Calculated properties

Q: What does r2SCAN with HSE06 band edges give for F at the O position (F_{O}) in brannerite-type ZnV₂O₆ (C2/m, monoclinic) (4i, frac. coords. 0.35 0 0.89, growth conditions minimizing the defect's E_form)?
A: The charge-state +1 formation energy (E_F at the VB maximum) is -2.09 eV and the charge-state 0 formation energy (E_F at the VB maximum) is 0.29 eV.

Task: estimate the GGA-PBEsol result for orthorhombic MoO₃.
Answer: cell volume per atom 13.8 Å³ per atom
Experimentally, it has a volume of 12.69 Å³/atom (diffraction).

Task: estimate the r2SCAN+rVV10 result for the C15 MgCu₂(110)/rhombohedral SrCN₂(01-12) interface.
Answer: shortest interfacial contact distance 2.02 Å and interface dipole potential 1.81 eV

Task: estimate the r2SCAN meta-GGA result for rubidium silver germanide (Rb₃AgGe₄) (Pmmn, orthorhombic).
Answer: density-of-states mass of conduction electrons 0.92 m₀, effective density of states in the conduction band at 300 K 2.2e+19 cm⁻³, energy separation to the next conduction band 0.00 eV, effective mass of holes 0.43 m₀, valence band DOS mass 2.0 m₀ and N_v at 300 K 6.8e+19 cm⁻³

Q: What does r2SCAN meta-GGA give for the (110) surface of Y12Ni6Zn (Im-3)?
A: The E_vac − E_F is 3.34 eV.

Task: estimate the r2SCAN and r2SCAN+rVV10 result for Ba₄P₂S (Fd-3m, cubic).
Answer: ε(0) 9.8

Task: estimate the GGA-PBEsol result for AsTe₂ (C2/m, monoclinic) (+3% [001]/[010] shear strain).
Answer: minimum optical phonon frequency ω_min at the Γ point (imaginary modes negative) 43.56 1/cm

Q: What does r2SCAN+rVV10 give for sodium scandium aluminum telluride (Na₄Sc₃AlTe₈) (R-3m, rhombohedral)?
A: The Sc 3d orbital occupancy per atom is 1.6, the Al 3p orbital occupancy per atom is 1.8, the Te 5s orbital occupancy per atom is 1.8, the band center ε_5s − E_VBM of occupied Te states is -10.70 eV, the Te 5p orbital occupancy per atom is 4.8 and the band center ε_5p − E_VBM of occupied Te states is -2.22 eV.

Q: What does r2SCAN+rVV10 give for C₅H₉GdN₂O₈ (C222₁, orthorhombic)?
A: The energy above hull (E_hull) is 129 meV per atom, the atomisation energy per atom is 4.93 eV/atom and the ρ_calc is 2.43 g cm⁻³.

Q: What does GGA-PBEsol give for intermetallic IrCu₃Al₄ (P4/mmm, tetragonal)?
A: The formation energy is -0.37 eV/atom.

Task: estimate the r2SCAN meta-GGA result for intermetallic La₂Pt₃Zn₅ (Ibam, orthorhombic).
Answer: formation energy -0.77 eV/atom

Task: estimate the DFT-LDA result for the (110) surface plane of cadmium sulfide (CdS) (P4₂/mnm, tetragonal) (17.5 Å slab) (remark: doubtful).
Answer: E_vac − E_F 5.08 eV
Experimentally, CdS (P63mc) has a work function of 5.01 eV.

Task: estimate the r2SCAN meta-GGA result for CaRuRhGe2 (I-4m2).
Answer: resistivity–mean free path product along the worst axis 20.0 ×10⁻¹⁶ Ω m²

Q: What does r2SCAN+rVV10 give for sodium uranium hafnium telluride (Na₂UHf₂Te₆) (C2/m, monoclinic)?
A: The m(U) is 2.62 Bohr magnetons and the m(Hf) is 0.19 Bohr magnetons.

Q: What does PET-OMAD-S (machine-learned potential) give for copper indium germanide (CuInGe) (F-43m, cubic)?
A: The minimum optical phonon frequency ω_min at the Γ point (imaginary modes negative) is 48.96 1/cm.

Task: estimate the r2SCAN+rVV10 result for americium iodide (AmI₂) (P2₁/c, monoclinic).
Answer: energy above hull (E_hull) 0.0 meV per atom, atomisation energy per atom 3.46 eV/atom, ρ_calc 7.06 g cm⁻³ and heat of formation with spin-orbit effects included -1.527 eV/atom
As measured, it has a density of 6.6 g/cm³ (EuI2 type).

Task: estimate the r2SCAN with HSE06 band edges result for a Ca self-interstitial (Caᵢ) in calcium tantalum oxide (Ca₂Ta₂O₇) (C2/m, monoclinic) (at the defect's most favorable μ limit) (remark: further charges may be stable).
Answer: charge-state +2 formation energy (E_F at the VB maximum) -6.50 eV, charge-state +1 formation energy (E_F at the VB maximum) -1.74 eV and charge-state 0 formation energy (E_F at the VB maximum) 3.29 eV

Q: What does Boltzmann equation in r2SCAN+rVV10 give for MgHgTe2 (I-42d) (temperature: 300)?
A: The mean phonon thermal conductivity κ_ph at 300 K calculated using r2SCAN with van der Waals corrections is 0.70 W/(m·K), the lattice thermal conductivity along the least conductive direction at 300 K (BTE, r2SCAN) is 0.64 W/(m·K), the max/min LTC anisotropy at 300 K (DFT-r2SCAN + BTE) is 1.08, the mean relative phonon linewidth at 300 K (BTE, r2SCAN) is 4.97 % and the fractional contribution of intermode tunnelling to κ_ph at T = 300 K from the phonon Boltzmann equation in r2SCAN is 12.99 %.

Q: What does r2SCAN+rVV10 give for calcium lead cadmium chloride (Ca₂PbCdCl₈) (P2/m, monoclinic)?
A: The mean Bader effective charge Q_B of Ca is 1.61 e, the mean Bader effective charge Q_B of Pb is 1.36 e, the mean Bader effective charge Q_B of Cd is 1.26 e and the mean Bader effective charge Q_B of Cl is -0.73 e.

Task: estimate the r2SCAN meta-GGA result for barium nickel ruthenium phosphide (BaNiRuP₂) (I-4m2, tetragonal).
Answer: elastic tensor component C11 164 GPa, elastic tensor component C12 36.4 GPa, elastic tensor component C13 62.0 GPa, elastic tensor component C33 127 GPa, elastic tensor component C44 41.2 GPa and elastic tensor component C66 47.8 GPa

Task: estimate the GGA-PBEsol result for intermetallic MnAu₃Ga (P2₁/m, monoclinic).
Answer: minimum optical phonon frequency ω_min at the Γ point (imaginary modes negative) 34.95 1/cm

Task: estimate the r2SCAN+U result for magnesium vanadium oxide (Mg₃VO₄) (Cmmm, orthorhombic).
Answer: cell volume per atom 9.5 Å³ per atom

Q: What does r2SCAN+U give for CoIrAsO₆ (P-31c, trigonal)?
A: The cell volume per atom is 10.4 Å³ per atom.

Q: What does rev-vdW-DF2 give for InGeTe₃ (R-3, rhombohedral) (-3% (0001) biaxial strain)?
A: The cell volume per atom is 30.6 Å³ per atom.

Task: estimate the MACE-MPA-0 (machine-learned potential) result for a neutral vacancy on the Co sublattice (VCo) (next to 10 Co and 2 Pt) in intermetallic Co₈Pt (I4/mmm, tetragonal) (supercell of 27 atoms, under cobalt-rich conditions).
Answer: defect formation energy 1.60 eV

Task: estimate the r2SCAN meta-GGA result for intermetallic SmNiZn₂ (Cmcm, orthorhombic).
Answer: formation energy -0.42 eV/atom

Task: estimate the HSE06 hybrid DFT result for F on O's site next to In on Zn's site in wurtzite ZnO (P63mc).
Answer: metastable E(2+/1+) - E_VBM 2.52 eV, metastable E_CBM - E(2+/1+) 0.01 eV, metastable E(1+/0) - E_VBM 2.34 eV and metastable E_CBM - E(1+/0) 0.19 eV

Task: estimate the r2SCAN meta-GGA result for intermetallic Hf₂ZrPd₉ (P4/mmm, tetragonal).
Answer: Hf 5d PDOS at E_F (states/eV/Hf atom) 0.26, Zr 4d PDOS at E_F (states/eV/Zr atom) 0.57 and Pd 4d PDOS at E_F (states/eV/Pd atom) 0.043

Task: estimate the r2SCAN meta-GGA result for Eu₃SiO₆ (Cmc2₁, orthorhombic).
Answer: resistivity–mean free path product along the worst axis 375 ×10⁻¹⁶ Ω m² and spin polarization of the current 100 %

Q: What does r2SCAN with HSE06 band edges give for a H interstitial (Hᵢ) in Ca(N₃)₂ (Fddd, orthorhombic) (chemical potentials set by the host's decomposition products)?
A: The defect formation enthalpy with the Fermi energy at midgap is 1.86 eV.

Task: estimate the r2SCAN + SOC result for gold aluminum telluride (AuAlTe) (C2/m, monoclinic) (remark: The undoped crystal's own electrons and holes change the coefficient by 10 μV/K or more up to 10²⁰ per cm³ at 300 K, up to 10²⁰ at 600 K and up to 10²⁰ at 900 K, and the second set's often at heavier doping and lower temperature too. Those values, of which some even have their sign reversed, hang on the overlap, and on giving electrons and holes the same relaxation time. r2SCAN can close a real gap. HSE06 gives these bands no gap).
Answer: intrinsic thermopower at 300 K with a scattering rate proportional to the density of states 7 uV/K, intrinsic thermopower at 600 K with a scattering rate proportional to the density of states 26 uV/K and intrinsic thermopower at 900 K with a scattering rate proportional to the density of states 39 uV/K

Q: What does r2SCAN meta-GGA give for intermetallic Y₃Rh₂IrIn₃ (P-62m, hexagonal)?
A: The mean imaginary part of the interband dielectric function from 800 to 2500 nm is 45.